Simulation summary

- monoclinic Ba3La4Te8 (#12): r2SCAN+rVV10 states at the Fermi level per eV per atom of its element (Ba 5d) 0.34, states at the Fermi level per eV per atom of its element (La 5d) 0.81, states at the Fermi level per eV per atom of its element (La 4f) 0.14, states at the Fermi level per eV per atom of its element (Te 5s) 0.001, states at the Fermi level per eV per atom of its element (Te 5p) 0.040
- hexagonal LaSr2Zn6 (#191): r²SCAN elastic constant (C11) 78.3 GPa, elastic constant (C12) 42.6 GPa, elastic constant (C13) 32.8 GPa, elastic constant (C33) 51.0 GPa, elastic constant (C44) 16.6 GPa
- rhombohedral magnesium hexafluorosilicate (MgSiF6) (#148): a hybrid's calculation of manganese's light (HSE06 ΔSCF on r2SCAN+U's structure, scaled to measurement) energy of Mn²⁺'s emission 2.31 eV
- orthorhombic SSe2Y2 (#63), hole-type charge carriers: HSE06 + SOC Seebeck coefficient at 900 K (doping 1e+18 per cm³) 585 μV/K, Seebeck coefficient at 900 K (doping 1e+19 per cm³) 389 μV/K, Seebeck coefficient at 900 K (doping 1e+20 per cm³) 204 μV/K, Seebeck coefficient at 900 K (doping 1e+21 per cm³) 83 μV/K
- a-HfNbYLaOx (Hf:Nb:Y:La = 58:20:12:10): r2SCAN with HSE06's shift (remark: a learned potential made the glass) computed Tauc gap 4.354 eV, refractive index at 633 nm 2.123
- orthorhombic AuLa4LiO8 (#65), hole-type charge carriers: r2SCAN + SOC Seebeck coefficient at 900 K (doping 1e+18 per cm³) 806 μV/K, Seebeck coefficient at 900 K (doping 1e+19 per cm³) 607 μV/K, Seebeck coefficient at 900 K (doping 1e+20 per cm³) 409 μV/K, Seebeck coefficient at 900 K (doping 1e+21 per cm³) 212 μV/K
- Cs3Rb2UO6 (C2/m): r²SCAN mean field temperature 119 K, Curie Weiss temperature 119 K, magnon bandwidth 574 meV
- rhombohedral Er3Pt4 (#148): r²SCAN energy of formation -1.38 eV per atom
- cubic Co2MnSi(110)/tetragonal BaTiO3(110) junction: r2SCAN+rVV10 (remark: this method failed a lab check: work of separation) work of separation 1.35 J/m²
- cubic RbI(110)/orthorhombic BaI2(100) junction, fit 2: r2SCAN+rVV10 work of separation 0.289 J/m², shortest distance across 3.57 Å, interface dipole -1.04 eV
- tetragonal MoNi2Zn (#123): r²SCAN nearest neighbours (Ni–Zn) 2.50 Å, nearest neighbours (Mo–Ni) 2.63 Å
- Ag3Sn (P63/mmc): r²SCAN elastic constant (C11) 114 GPa, elastic constant (C12) 74.1 GPa, elastic constant (C13) 73.6 GPa, elastic constant (C33) 130 GPa, elastic constant (C44) 28.7 GPa